Calculated properties

With HSE06+D3(BJ), we obtain for BSe (space group R-3m) (+0.8% biaxial strain in the (0001) plane) an average volume per atom of 16 Å^3/atom. Calculations on C₄H₆O₇Sr (space group #4) with r²SCAN+rVV10 yield an elastic modulus c46 of 2.8 GPa. Calculations on NiCoFeF₆ (space group #102) (at 300 kelvin) with r²SCAN+U yield a phonon thermal conductivity (κph) of 8.9 W m⁻¹ K⁻¹, an isotope-pure lattice thermal conductivity (LTC) of 9.0 W m⁻¹ K⁻¹, a lattice contribution to the thermal conductivity with 100 nm grains of 6.7 W m⁻¹ K⁻¹, a lattice thermal diffusivity of 2.9 mm²/s, an isochoric heat capacity per unit volume of 3.03 MJ/(m³ K) and a heat-capacity-weighted anharmonic phonon linewidth as a percentage of frequency of 2.1. Calculations on Fe₄IrGa (space group #123) with r²SCAN yield a ρλ product along the least favorable axis of 15.8 ×10⁻¹⁶ Ω m² and a current spin polarization of 67 %. Calculations on stannite Cu2CdSnSe4 (space group I-42m) with r²SCAN yield an αs (opaque sample) of 71 %, a daylight transmission at 10 nm thickness of 61 %, a hyperbolic bandwidth of 0.00 eV and a mean interband ε″ (800–2500 nm) of 5.2. With HSE, we obtain for NaNO2 (space group Imm2) a theoretical band gap of 4.4 eV. When it is measured, the optical gap is 3.14 eV (293 K). Calculations on Pt₂IrTe₆ (space group #12) with r²SCAN+rVV10 yield a R(450 nm) of 45 %, a R(550 nm) of 44 %, a R(633 nm) of 45 % and a R(650 nm) of 45 %. With r²SCAN, we obtain for the (101) surface plane of BaRh₂GaGe (space group #107) (Ge-terminated, with Rh beneath) a workfunction of 4.3 eV. Calculations on scandium oxysulfide (space group #194) (wavelength: 589) with HSE06 with independent particles yield an α_HSE06(589 nm) of 0 per μm, an ion-clamped IPA dielectric constant computed on HSE06 bands of 5.14 and a Vd (HSE06 bands) of 22.7. Calculations on ordered Ta₀.₇₅Nb₀.₂₅N (space group #44) (biaxial ε∥ = -0.5%, (010) plane) with PET-OMat-S (machine-learned potential) yield a strain-induced change in total energy of 1.274 meV/atom and a mean biaxial stress (tension positive) of -3.803 GPa. Calculations on TlScI4 (space group C2/m) with r²SCAN+rVV10 yield an E_above_hull of 46 meV/atom, an E_coh of 3.22 eV atom⁻¹, a density ρ of 5.27 g/cm^3 and a ΔHf (incl. SOC) of -1.115 eV atom⁻¹. Calculations on Sr₃GaN₃ (space group #62) with r²SCAN yield an average volume per atom of 17 Å^3/atom. In the lab, Sr3GaN3 (P63/m) shows a volume of 19.25 Å³/atom (235 K, diffraction). Calculations on Mg₃Ta₂Al₁₈ (space group #227) with r²SCAN yield an elastic modulus c11 of 164 GPa, an elastic modulus c12 of 58.6 GPa and an elastic modulus c44 of 70.1 GPa. Calculations on C₁₀H₁₆CaCuO₁₀ (space group #2) with r²SCAN+rVV10 yield an abs(CQ) for Cu of 23.5 MHz and a highest NQR transition frequency for Cu of 11.9 MHz. Calculations on Ba₂VBr₆ (space group #14) with r²SCAN+U+rVV10 yield an average electron effective mass of 13.00 m0. Calculations on Li₂Pb₃PaS₆ (space group #12) with r²SCAN yield a number of electrons in occupied 6s states per Pb atom of 1.9, a lead 6s band centre (filled states only, valence band top at zero) of -8.20 eV, a number of electrons in occupied 6p states per Pb atom of 1.5, a number of electrons in occupied 6d states per Pa atom of 2.4, a number of electrons in occupied 5f states per Pa atom of 1.9 and a protactinium 5f band centre (filled states only, valence band top at zero) of -1.25 eV. With r²SCAN, we obtain for CaY₂Mg₂ (space group #63) an elastic modulus c44 of 5.1 GPa, an elastic modulus c55 of 33.0 GPa and an elastic modulus c66 of 33.6 GPa. With r²SCAN shifted to the HSE06 gap, we obtain for PbTcO₄Cl (space group #31) a refractive index at 589 nm for light polarized along a of 2.34, a real part of the refractive index for E ∥ b at 589 nm of 2.35 and a RI at 589 nm (along c) of 2.29. Calculations on Sr3Au2 (space group R-3) with r²SCAN yield an elastic shear modulus of 11 GPa and a Young's modulus of 30 GPa. Calculations on (N₂H₆)Br₂·2H₂O (space group #14) with r²SCAN+rVV10 yield an average electron effective mass of 0.54 m0. Calculations on RbIn₅Te₈ (space group #119) (temperature: 600, bands: hse06, carriers: holes, doping: 19) with r²SCAN's bands fitted to HSE06's (with spin-orbit coupling) yield an Eg used (HSE06+SOC) of 1.17 eV. With HSE06 with spin–orbit coupling, we obtain for electrons in the conduction band of CaPt₃O₆ (space group #65) a max. power factor/τ (Seebeck magnitude ≥ 100 μV/K, T = 300 K) of 9.9 ×10¹⁰ W/(m K² s). With PBEsol+DMFT, we obtain for TiFe₄Zn (space group #216) (biaxial ε∥ = +0.8%, (110) plane) a largest lasting magnetic moment of any d shell in the paramagnetic regime of 0.958 μB, a highest instantaneous on-site magnetic moment of the d electrons of 1.974 μB and a mass enhancement m*/m of 2.354. With r²SCAN+D4, we obtain for RbAcTe₂ (space group #194) an average volume per atom of 44 Å^3/atom.